In the lab, ZrS2 (P-3m1) shows a surface ionisation energy of 6.9 eV (single crystal, (001) face, photoemission threshold). When a sheet of ZrS2 [R-3m] (3 layers) is calculated with rVV10, the valence band maximum below the vacuum level is 6.6 eV.
When Hf3Nb5Ru4 [I4/mmm] is calculated with MACE-MPA-0 (machine-learned potential), the bulk modulus B0 is 212 GPa.
We ran r²SCAN+rVV10 on LuNb6Cl18 (10-11) [R-3] (top layer Cl, then Lu) and found that its work function is 5.5 eV.
When Mg2ZrSn [P4/mmm] is calculated with r²SCAN, the mass density is 5.06 g cm⁻³, the energy relative to the most stable decomposition products is 18 meV atom⁻¹, the cohesive energy per atom is 3.41 eV atom⁻¹ and the density of states at the Fermi level is 0.37 per eV per atom.
We ran r²SCAN+rVV10 on Rh(001)/Hf-terminated SrHfO3(101) (remark: this method failed a lab check: a work of adhesion's change between two substrates) and found that its interface separation energy is 1.86 J/m², its W_adh (upper limit 2 × metal surface energy) is 1.86 J/m² and its contact angle θ is 113 °.
We ran r²SCAN+rVV10 on TaNSe [R-3m] and found that its shear modulus μ is 34.5 GPa, its Young's modulus of elasticity is 88.0 GPa, its transverse contraction ratio is 0.27, its mass density is 9.18 g cm⁻³, its bulk modulus is 46.4 GPa and its elastic anisotropy (universal index) is 5.3.
We ran r²SCAN on CsCl-type VMn and found that its bulk modulus B0 is 89 GPa.
We ran r²SCAN+rVV10 on NaMgNpCl6 [P-31c] and found that its volume is 26 Å³ per atom.
We ran HSE06 + SOC on n-type carriers in PtIn6Ge2O9 [Fm-3m] and found that its thermoelectric power at 900 K and a carrier density of 1e+18 cm⁻³ is -609 μV K⁻¹, its thermoelectric power at 900 K and a carrier density of 1e+19 cm⁻³ is -412 μV K⁻¹, its thermoelectric power at 900 K and a carrier density of 1e+20 cm⁻³ is -221 μV K⁻¹ and its thermoelectric power at 900 K and a carrier density of 1e+21 cm⁻³ is -73 μV K⁻¹.
We ran r²SCAN on Hf3C2O [C2/m] and found that its bulk modulus B0 is 231 GPa.
We ran r²SCAN on Ca2CuGa7 [P-4m2] and found that its absorption cross section per unit volume of a small sphere in water from 400 to 700 nm is 10 μm²/μm³ and its absorption cross section per unit volume of a small sphere in water from 700 to 1350 nm is 5.5 μm²/μm³.
We ran HSE06 on RbPu(AsO4)2 [P-1] and found that its computed Eg is 2.7 eV.